First-principles data

NaCl-type potassium iodide (KI) / DFT-PBEsol / mean linear expansion coefficient α at 300 K 41.58 10⁻⁶/K / average Grüneisen parameter at 300 K 1.605 / heat capacity at 300 K under constant pressure 52.24 J/(mol K) / entropy at 298.15 K 106.86 J/(mol K); vs experiment: linear thermal expansion coefficient = 40 10⁻⁶/K (NaCl structure, 283 K, dilatometer), Grüneisen parameter = 1.63 (298.15 K, thermodynamic), heat capacity = 52.9 J/(mol K) (298 K), standard entropy = 104.35 J/(mol K) (298 K)
LiGa3 in Pm-3m / PET-OMAD-S (machine-learned potential) / lowest zone-center optical phonon frequency (negative if imaginary) 90.97 cm⁻¹ / mean linear expansion coefficient α at 300 K 37.62 10⁻⁶/K / average Grüneisen parameter at 300 K 2.977 / heat capacity at 300 K under constant pressure 103.76 J/(mol K) / entropy at 298.15 K 153.72 J/(mol K)